Computed values

formula & symmetry & case & method & remark & result & measured \\
\hline
InGa$_{4}$Al$_{2}$Sb$_{7}$ & R3m & -1.5% (0001) biaxial strain & r²SCAN & - & mean atomic volume 29 Å^3/atom & - \\
Na$_{5}$WO$_{4}$N & Cmc2$_{1}$ & - & r²SCAN & - & C$_{44}$ 38.8 GPa; C$_{55}$ 28.2 GPa; C$_{66}$ 46.1 GPa & - \\
LuTa3O9 & P21/m & - & r2SCAN shifted to the HSE06 gap & - & RI at 589 nm (28° from the c axis) 2.15; 589 nm refractive index along an indicatrix axis inclined at 30° to a 2.20; n (E ∥ b, λ = 589 nm) 2.23 & - \\
KNbS$_{6}$ & Cc & - & r²SCAN & - & electron band mass 8.20 m_0 & - \\
V$_{4}$Fe$_{3}$Ru & P4/mmm & - & r²SCAN & - & L* 77; redness (a*) 0.00; color parameter b* -2; CIELAB chroma C* 2 & - \\
NiAuIn4 & P4/mmm & (101) surface, 7.3 Å film & r²SCAN & - & calculated band gap 0.0 eV & - \\
In$_{3}$Ga$_{2}$AsSb$_{4}$ & R3m & uniaxial strain ∥ [0001]: -0.75% & SOGGA & - & strain energy 0.452 meV/atom; uniaxial stress σ (positive in tension) -0.594 GPa & - \\
Sc$_{3}$RuGaAl$_{2}$Ge$_{2}$ & Amm2 & - & r²SCAN & - & modulus of rigidity (G) 77.0 GPa; elastic modulus 188 GPa; Poisson's ratio 0.22; ρ$_{calc}$ 5.36 g/cm3; inverse volume compressibility 110 GPa; universal anisotropy 0.18 & - \\
RbNaZrBr$_{6}$ & P$\bar{3}$1c & - & r2SCAN+rVV10 shifted to the HSE06 gap & - & direct absorption onset at α = 1 μm⁻¹ 4.19 eV; calculated absorption threshold measured from the band-gap energy 0.04 eV; direct absorption onset at α = 10 μm⁻¹ 4.27 eV; direct absorption coefficient at 589 nm 0.00 per μm; η$_{max}$ of an ideal 0.5 μm thick solar cell (direct transitions only) 0.0 % & - \\
magnesium metastannate & Cmcm & - & r²SCAN & - & calculated band gap 2.8 eV & MgSnO3 (phase not stated): optical gap 3.38 eV (film, direct allowed, spray-deposited from 1:1 Mg:Sn solution, annealed at 500 C, Tauc plot) \\
InP$_{0.4375}$As$_{0.5625}$/In$_{0.6875}$Al$_{0.3125}$P$_{0.625}$Sb$_{0.375}$ heterojunction (substrate: GaSb(001)) & - & - & HSE06 + spin-orbit coupling & - & conduction-band edge of In0.6875Al0.3125P0.625Sb0.375 above that of InP0.4375As0.5625 0.616 eV; valence-band edge of InP0.4375As0.5625 above that of In0.6875Al0.3125P0.625Sb0.375 -0.226 eV; calculated E$_{g}$(InP0.4375As0.5625) 0.565 eV; calculated E$_{g}$(In$_{0.6875}$Al$_{0.3125}$P$_{0.625}$Sb$_{0.375}$) 0.955 eV & - \\
KFe$_{2}$S$_{3}$ & Cmcm & - & r²SCAN & - & specific heat capacity at constant volume c$_{V}$ (T = 298 K) 0.549 J/g·K & - \\
beryllium ammonium phosphate & Pna2$_{1}$ & - & r²SCAN & - & C$_{44}$ 56.0 GPa; C$_{55}$ 28.8 GPa; C$_{66}$ 56.8 GPa & - \\
hexagonal close-packed yttrium & - & - & HSEsol & - & elastic constant C$_{33}$ 85.3 GPa; elastic constant C$_{44}$ 30.6 GPa; elastic constant C$_{66}$ 28.5 GPa & C33 76.9 GPa (295 K, measured values compiled by Hearmon), C44 24.31 GPa (hcp, single crystal, 300 K), C66 24.7 GPa (hexagonal, single crystal, 298 K) \\
CuNi$_{2}$Br$_{6}$ & P$\bar{1}$ & - & r2SCAN+U+rVV10 & - & electron effective mass m* (in-plane) 6.2 m_0; density of states effective mass for electrons 6.0 m_0; effective conduction band density of states (300 K) 3.7e+20 per cm³; energy of the next same-spin conduction band above the lowest conduction band 0.01 eV; effective mass (holes) 1.7 m_0; in-plane hole effective mass 1.3 m_0 & - \\
Zr$_{2}$Ti$_{3}$Sn$_{4}$ & P2$_{1}$/c & - & r²SCAN & - & DOS at E$_{F}$ 0.70 per eV per atom & - \\
Rb$_{2}$PdBr$_{3}$Cl & Amm2 & - & r2SCAN+rVV10 & - & V$_{zz}$ at the Rb nucleus 1.51 ×10²¹ V/m²; quadrupole asymmetry parameter for rubidium 0.73; Rb quadrupolar coupling magnitude 4.87 MHz; frequency of the uppermost Rb NQR line 2.64 MHz; V$_{zz}$ at the Cl nucleus 16.5 ×10²¹ V/m²; quadrupole asymmetry parameter for chlorine 0.19 & - \\
Sr$_{4}$Zr$_{4}$O$_{11}$ & Pm & - & r2SCAN+rVV10 & - & ρ$_{calc}$ 5.36 g/cm3; decomposition energy (negative if stable) 58 meV/atom; cohesive energy 6.79 eV per atom & - \\
FeB-type titanium monoboride (101)/tantalum nitride (10$\bar{1}$1) (P$\bar{6}$m2) & - & - & r2SCAN+rVV10 & - & separation work 6.23 J/m²; shortest interatomic distance across the interface 2.02 Å; contact potential difference Φ(TiB) − Φ(TaN) -0.26 eV & - \\
KYS2 & R-3m & - & r2SCAN+rVV10 & - & E above hull 0.0 meV/atom; cohesive energy 5.06 eV per atom; ρ$_{calc}$ 3.13 g/cm3 & - \\
AgIn & C2/m & - & r²SCAN & - & mean net atomic charge of Ag from Bader analysis -0.24 e; mean net atomic charge of In from Bader analysis 0.24 e & - \\
Tl$_{2}$HfW$_{3}$O$_{12}$ & R$\bar{3}$m & - & r²SCAN & - & V$_{zz}$ at the W nucleus -21.7 ×10²¹ V/m²; quadrupole asymmetry parameter for tungsten 0.61 & - \\
ScBe$_{13}$ & Fm$\bar{3}$c & - & r²SCAN & - & real part of the relative permittivity at 633 nm 4.5; optical dielectric constant (imaginary part, 633 nm) 19 & - \\
Hg$_{4}$Se$_{3}$S & Pmn2$_{1}$ & mobile electrons & r2SCAN + spin-orbit coupling & The undoped crystal's own electrons and holes change the coefficient by 10 μV/K or more up to 10¹⁸ per cm³ at 300 K, up to 10¹⁹ at 600 K and up to 10¹⁹ at 900 K, and the second set's often at heavier doping and lower temperature too. Those values hang on the gap, and on giving electrons and holes the same relaxation time. r2SCAN usually makes a gap too narrow. HSE06 gives these bands a gap of 0.01 eV & S (600 K, doping 1e+18 cm⁻³) -73 μV/K; S (600 K, doping 1e+19 cm⁻³) -85 μV/K & - \\
YScB$_{12}$ & P4/mmm & - & r²SCAN & - & ε$_{2}$^inter(0.5 eV) 20; ε$_{2}$^inter(0.75 eV) 6.5; ε$_{2}$^inter(1 eV) 3.6; ε$_{2}$^inter(1.25 eV) 4.0; ε$_{2}$^inter(1.5 eV) 3.4; ε$_{2}$^inter(2 eV) 1.9 & - \\
Ba$_{2}$BiSbS$_{5}$ & Cmc2$_{1}$ & - & r2SCAN + spin-orbit coupling & The undoped crystal's own electrons and holes change the coefficient by 10 μV/K or more up to 10²⁰ per cm³ at 300 K, up to 10²⁰ at 600 K and up to 10²⁰ at 900 K, and the second set's often at heavier doping and lower temperature too. Those values hang on the gap, and on giving electrons and holes the same relaxation time. r2SCAN can close a real gap. HSE06 gives these bands a gap of 0.22 eV & σ/τ (undoped, 300 K) 1.5 ×10¹⁸ per Ω m s; σ/τ (undoped, 600 K) 3.6 ×10¹⁸ per Ω m s; σ/τ (undoped, 900 K) 6.1 ×10¹⁸ per Ω m s & - \\
BiMnS$_{2}$Cl(0 0 1) & Pnma & outermost layer Mn, subsurface S, from the bulk band edges & HSE & - & surface IP 6.9 eV & - \\
potassium metaborate & R$\bar{3}$c & mobile electrons & r2SCAN + spin-orbit coupling & - & S (900 K, doping 1e+18 cm⁻³) -570 μV/K; S (900 K, doping 1e+19 cm⁻³) -373 μV/K; S (900 K, doping 1e+20 cm⁻³) -186 μV/K & - \\
Ti4SnBiN2 & P-6m2 & neutral Ti vacancy (site 1 of 2), 32-atom cell & PBEsol+DMFT & - & highest long-lived on-site d-electron moment in the paramagnetic (PM) phase 0.206 μB; maximum equal-time d-shell moment 1.580 μB & - \\
TaCoSi & Pnma & neutral Ta monovacancy ($\mathrm{V_{Ta}}$), 24-atom supercell, elemental reference states & r2SCAN+rVV10 & - & formation energy E$_{f}$ 3.9 eV & - \\
BaRhInSn & R3m & - & r²SCAN & - & plasma frequency 4.27 eV; rms electron group velocity at E$_{F}$ 5.75 ×10⁵ m/s; resistivity–mean free path product (ρλ) 16.1 ×10⁻¹⁶ Ω m²; minimum plasma frequency 3.53 eV; ω$_{p}$,max 4.59 eV; ρ × λ (best axis) 14.5 ×10⁻¹⁶ Ω m² & - \\
Ce$_{5}$Hf$_{2}$O$_{12}$ & C2/m & - & r2SCAN+U & - & orbital-resolved DOS at E$_{F}$ for Ce 5d (eV⁻¹ per Ce atom) 0.019; orbital-resolved DOS at E$_{F}$ for Ce 4f (eV⁻¹ per Ce atom) 3.07; orbital-resolved DOS at E$_{F}$ for Hf 5d (eV⁻¹ per Hf atom) 0.008; orbital-resolved DOS at E$_{F}$ for O 2p (eV⁻¹ per O atom) 0.031 & - \\